Calculated properties

| crystal | space group | experimental value | method | average volume per atom [Å³ per atom] |
|---|---|---|---|---|
| orthorhombic nickel germanide | Pnma | volume 13.40 Å³/atom (diffraction) | PBEsol | 13 |
| Pd₄Sc₅Si₆ | Immm | volume 16.50 Å³/atom (293 K, diffraction) | r2SCAN+rVV10 | 16 |